At the hybrid DFT (HSE06) level, AgBS4O14 [P21/c] shows a computed E_g^dir of 5.93 eV, a computed electronic band gap E_g with SOC included of 5.81 eV and a computed minimum direct band gap with spin-orbit coupling of 5.81 eV.
At the hybrid DFT (HSE06) level, Cd2SnO4 (dicadmium stannate) [Pbam] shows a computed E_g^dir of 2.12 eV.
According to hybrid DFT (HSE06), AgBi2TaO6 [P21/c] has a computed E_g^dir of 3.72 eV, a computed electronic band gap E_g with SOC included of 3.03 eV and a computed minimum direct band gap with spin-orbit coupling of 3.54 eV.
According to HSEsol, TlGaTe2 (thallium gallium ditelluride) [I4/mcm] has a computed E_g^dir of 0.76 eV.
According to hybrid DFT (HSE06), RbYFeBr6 [C2] has a computed E_g^dir of 3.83 eV.
According to r2SCAN+U+rVV10, MnWO3(SeO4) [P21/c] has a computed E_g^dir of 1.34 eV.
At the hybrid DFT (HSE06) level, Ba2HgBiAs [Cmc21] shows a computed E_g^dir of 0.06 eV and a computed electronic band gap E_g with SOC included of 0.00 eV.
At the r2SCANh level, Na2WO4 (sodium wolframate) [Fd-3m] shows a computed E_g^dir of 6.67 eV.
At the hybrid DFT (HSE06) level, Cs2Sn2Ge2O7 [P-3m1] shows a computed E_g^dir of 4.12 eV, a computed electronic band gap E_g with SOC included of 3.68 eV and a computed minimum direct band gap with spin-orbit coupling of 4.11 eV.
At the GW (G₀W₀@r2SCAN) level, Mg2SnGeP4 [I-4] shows a computed E_g^dir of 2.47 eV, a Z_VBM of 0.76, a quasiparticle weight at the conduction band minimum of 0.79, a computed electronic band gap E_g with SOC included of 2.46 eV and a computed minimum direct band gap with spin-orbit coupling of 2.46 eV.
According to hybrid DFT (HSE06), Na2YAcSe4 [P2/m] has a computed E_g^dir of 2.90 eV, a computed electronic band gap E_g with SOC included of 2.71 eV and a computed minimum direct band gap with spin-orbit coupling of 2.74 eV.
According to hybrid DFT (HSE06), MgB4 (magnesium tetraboride) [Pnma] has a computed E_g^dir of 1.10 eV and a computed electronic band gap E_g with SOC included of 0.66 eV.
At the hybrid DFT (HSE06) level, Zn3Ga2Te6 [C2] shows a computed E_g^dir of 1.60 eV, a computed electronic band gap E_g with SOC included of 1.26 eV and a computed minimum direct band gap with spin-orbit coupling of 1.32 eV. When Zn3Ga2Te6 (alloy, F-43m) is measured, the band gap is 1.53 eV (300 K, handbook value).
According to hybrid DFT (HSE06), RaCu3O4 [Cmmm] has a computed E_g^dir of 2.97 eV and a computed electronic band gap E_g with SOC included of 2.78 eV.
At the hybrid DFT (HSE06) level, SrZnF4 [Cmc21] shows a computed E_g^dir of 7.15 eV and a computed electronic band gap E_g with SOC included of 6.87 eV.
According to DFT (r2SCAN), NaNpW2O8 [I-4] has a computed E_g^dir of 1.32 eV and a computed electronic band gap E_g with SOC included of 1.01 eV.